Calculated properties

When CuInO3 (space group R3m) is calculated with r2SCAN, the energy above the hull (EAH) is 85 meV atom⁻¹, the crystal binding energy relative to isolated atoms is 4.12 eV/atom, the density of states at the Fermi level is 0.34 per eV per atom, the Sommerfeld parameter γ from the bare DOS at EF is 4.00 mJ/(mol K²) and the volumetric mass density is 6.67 g/cm3.
When Nb₅Ir₇ (space group No. 25) is calculated with r2SCAN, the energy above the hull (EAH) is 96 meV atom⁻¹, the crystal binding energy relative to isolated atoms is 7.36 eV/atom, the density of states at the Fermi level is 0.88 per eV per atom, the Sommerfeld parameter γ from the bare DOS at EF is 24.8 mJ/(mol K²), the volumetric mass density is 16.07 g/cm3 and the heat of formation with spin-orbit effects included is -0.524 eV/atom.
We ran r2SCAN on CeNiGe2 (space group Cmcm) and found that its energy above the hull (EAH) is 0.0 meV atom⁻¹, its crystal binding energy relative to isolated atoms is 4.87 eV/atom, its density of states at the Fermi level is 0.71 per eV per atom, its Sommerfeld parameter γ from the bare DOS at EF is 6.72 mJ/(mol K²) and its volumetric mass density is 7.65 g/cm3. When it is measured, the Sommerfeld coefficient is 220 mJ/(mol K²).
We ran r2SCAN on MnAlGe (space group No. 8) and found that its energy above the hull (EAH) is 146 meV atom⁻¹, its crystal binding energy relative to isolated atoms is 3.64 eV/atom, its density of states at the Fermi level is 0.29 per eV per atom, its Sommerfeld parameter γ from the bare DOS at EF is 2.04 mJ/(mol K²) and its volumetric mass density is 6.02 g/cm3. In experiments on MnAlGe (tetragonal, P4/nmm), the density is 5.65 g/cm³.
We ran r2SCAN on Ni₃RhIr₂ (space group No. 70) and found that its energy above the hull (EAH) is 11 meV atom⁻¹, its crystal binding energy relative to isolated atoms is 5.61 eV/atom, its density of states at the Fermi level is 1.13 per eV per atom, its Sommerfeld parameter γ from the bare DOS at EF is 15.96 mJ/(mol K²), its volumetric mass density is 14.92 g/cm3 and its heat of formation with spin-orbit effects included is -0.017 eV/atom.
When Y5Pd2 (space group C2/c) is calculated with r2SCAN, the energy above the hull (EAH) is 12 meV atom⁻¹, the crystal binding energy relative to isolated atoms is 4.65 eV/atom, the density of states at the Fermi level is 1.17 per eV per atom, the Sommerfeld parameter γ from the bare DOS at EF is 19.25 mJ/(mol K²) and the volumetric mass density is 5.66 g/cm3.
We ran r2SCAN on TiVB₄ (space group No. 191) and found that its energy above the hull (EAH) is 4 meV atom⁻¹, its crystal binding energy relative to isolated atoms is 6.63 eV/atom, its density of states at the Fermi level is 0.31 per eV per atom, its Sommerfeld parameter γ from the bare DOS at EF is 4.38 mJ/(mol K²) and its volumetric mass density is 4.84 g/cm3.
We ran r2SCAN on Mg₃RhIn (space group No. 12) and found that its energy above the hull (EAH) is 89 meV atom⁻¹, its crystal binding energy relative to isolated atoms is 2.88 eV/atom, its density of states at the Fermi level is 0.41 per eV per atom, its Sommerfeld parameter γ from the bare DOS at EF is 4.90 mJ/(mol K²) and its volumetric mass density is 4.76 g/cm3.
We ran r2SCAN on WCr (space group No. 74) and found that its energy above the hull (EAH) is 183 meV atom⁻¹, its crystal binding energy relative to isolated atoms is 5.54 eV/atom, its density of states at the Fermi level is 0.31 per eV per atom, its Sommerfeld parameter γ from the bare DOS at EF is 1.48 mJ/(mol K²), its volumetric mass density is 14.04 g/cm3 and its heat of formation with spin-orbit effects included is 0.193 eV/atom.
When Au3In2Sn (space group P21/m) is calculated with r2SCAN, the energy above the hull (EAH) is 65 meV atom⁻¹, the crystal binding energy relative to isolated atoms is 3.22 eV/atom, the density of states at the Fermi level is 0.36 per eV per atom, the Sommerfeld parameter γ from the bare DOS at EF is 5.04 mJ/(mol K²), the volumetric mass density is 11.47 g/cm3 and the heat of formation with spin-orbit effects included is -0.170 eV/atom.
We ran r2SCAN on Sr₂Pd₄Bi₃ (space group No. 64) and found that its energy above the hull (EAH) is 45 meV atom⁻¹, its crystal binding energy relative to isolated atoms is 3.59 eV/atom, its density of states at the Fermi level is 0.33 per eV per atom, its Sommerfeld parameter γ from the bare DOS at EF is 7.11 mJ/(mol K²), its volumetric mass density is 9.53 g/cm3 and its heat of formation with spin-orbit effects included is -0.573 eV/atom.
When LaYSc2 (space group Amm2) is calculated with r2SCAN, the energy above the hull (EAH) is 71 meV atom⁻¹, the crystal binding energy relative to isolated atoms is 3.96 eV/atom, the density of states at the Fermi level is 1.01 per eV per atom, the Sommerfeld parameter γ from the bare DOS at EF is 9.48 mJ/(mol K²) and the volumetric mass density is 4.32 g/cm3.
When Sr₁₀Fe₁₀O₂₉ (space group No. 47) is calculated with r2SCAN+U, the energy above the hull (EAH) is 7 meV atom⁻¹, the density of states at the Fermi level is 0.10 per eV per atom, the Sommerfeld parameter γ from the bare DOS at EF is 11.8 mJ/(mol K²) and the volumetric mass density is 5.48 g/cm3.
We ran r2SCAN on Eu2RhSbO7 (space group Imma) and found that its energy above the hull (EAH) is 0.0 meV atom⁻¹, its crystal binding energy relative to isolated atoms is 5.20 eV/atom, its density of states at the Fermi level is 0.60 per eV per atom, its Sommerfeld parameter γ from the bare DOS at EF is 15.5 mJ/(mol K²), its volumetric mass density is 7.61 g/cm3 and its heat of formation with spin-orbit effects included is -2.278 eV/atom.
We ran r2SCAN on La₂AgAuZn₄ (space group No. 38) and found that its energy above the hull (EAH) is 34 meV atom⁻¹, its crystal binding energy relative to isolated atoms is 2.95 eV/atom, its density of states at the Fermi level is 0.59 per eV per atom, its Sommerfeld parameter γ from the bare DOS at EF is 11.04 mJ/(mol K²), its volumetric mass density is 8.47 g/cm3 and its heat of formation with spin-orbit effects included is -0.459 eV/atom.
When MgIn₄Bi₃ (space group No. 2) is calculated with r2SCAN+rVV10, the energy above the hull (EAH) is 64 meV atom⁻¹, the crystal binding energy relative to isolated atoms is 2.53 eV/atom, the density of states at the Fermi level is 0.36 per eV per atom, the Sommerfeld parameter γ from the bare DOS at EF is 6.80 mJ/(mol K²), the volumetric mass density is 8.01 g/cm3 and the heat of formation with spin-orbit effects included is -0.022 eV/atom.
We ran r2SCAN on PdSe (space group P42/m) and found that its energy above the hull (EAH) is 0.0 meV atom⁻¹, its crystal binding energy relative to isolated atoms is 3.70 eV/atom, its density of states at the Fermi level is 0.05 per eV per atom, its Sommerfeld parameter γ from the bare DOS at EF is 0.24 mJ/(mol K²) and its volumetric mass density is 7.68 g/cm3. As measured, PdSe (P42/m) has a density of 7.8 g/cm³.
We ran r2SCAN on AgAu6Ga (space group P4/mmm) and found that its energy above the hull (EAH) is 44 meV atom⁻¹, its crystal binding energy relative to isolated atoms is 3.33 eV/atom, its density of states at the Fermi level is 0.32 per eV per atom, its Sommerfeld parameter γ from the bare DOS at EF is 6.00 mJ/(mol K²), its volumetric mass density is 16.33 g/cm3 and its heat of formation with spin-orbit effects included is -0.048 eV/atom.
When LaWMoSi₂C (space group No. 47) is calculated with r2SCAN, the energy above the hull (EAH) is 8 meV atom⁻¹, the crystal binding energy relative to isolated atoms is 6.21 eV/atom, the density of states at the Fermi level is 0.40 per eV per atom, the Sommerfeld parameter γ from the bare DOS at EF is 5.64 mJ/(mol K²), the volumetric mass density is 8.23 g/cm3 and the heat of formation with spin-orbit effects included is -0.462 eV/atom.
We ran r2SCAN+rVV10 on In₂Bi (space group No. 139) and found that its energy above the hull (EAH) is 85 meV atom⁻¹, its crystal binding energy relative to isolated atoms is 2.56 eV/atom, its density of states at the Fermi level is 0.49 per eV per atom, its Sommerfeld parameter γ from the bare DOS at EF is 3.45 mJ/(mol K²), its volumetric mass density is 8.66 g/cm3 and its heat of formation with spin-orbit effects included is 0.055 eV/atom. As measured, In2Bi (P63/mmc) has a Sommerfeld coefficient of 10.62 mJ/(mol K²) (at a low temperature, by relaxation calorimetry, on a polycrystal).
When Co₂TiSn (space group No. 194) is calculated with r2SCAN, the energy above the hull (EAH) is 128 meV atom⁻¹, the crystal binding energy relative to isolated atoms is 4.60 eV/atom, the density of states at the Fermi level is 0.20 per eV per atom, the Sommerfeld parameter γ from the bare DOS at EF is 1.92 mJ/(mol K²), the volumetric mass density is 8.16 g/cm3 and the heat of formation with spin-orbit effects included is -0.245 eV/atom. Measurements on Co2TiSn (AlCu2Mn type, Fm-3m) find a density of 8.49 g/cm³ (X-ray density). Measurements on Co2TiSn (Fm-3m) find a formation enthalpy of -154 kJ/mol (powder, 298 K, high-temperature direct synthesis calorimetry).
When Ce₂Pt₂Cd (space group No. 127) is calculated with r2SCAN, the energy above the hull (EAH) is 0.0 meV atom⁻¹, the crystal binding energy relative to isolated atoms is 5.10 eV/atom, the density of states at the Fermi level is 1.17 per eV per atom, the Sommerfeld parameter γ from the bare DOS at EF is 13.75 mJ/(mol K²), the volumetric mass density is 11.03 g/cm3 and the heat of formation with spin-orbit effects included is -0.995 eV/atom.
We ran r2SCAN+rVV10 on K₂UTe₂Se (space group No. 12) and found that its energy above the hull (EAH) is 1 meV atom⁻¹, its crystal binding energy relative to isolated atoms is 3.95 eV/atom, its density of states at the Fermi level is 0.17 per eV per atom, its Sommerfeld parameter γ from the bare DOS at EF is 2.34 mJ/(mol K²), its volumetric mass density is 5.18 g/cm3 and its heat of formation with spin-orbit effects included is -1.354 eV/atom.
When La₂Pt₄Al₃Si (space group No. 115) is calculated with r2SCAN, the energy above the hull (EAH) is 14 meV atom⁻¹, the crystal binding energy relative to isolated atoms is 5.79 eV/atom, the density of states at the Fermi level is 0.54 per eV per atom, the Sommerfeld parameter γ from the bare DOS at EF is 12.7 mJ/(mol K²), the volumetric mass density is 10.11 g/cm3 and the heat of formation with spin-orbit effects included is -1.177 eV/atom.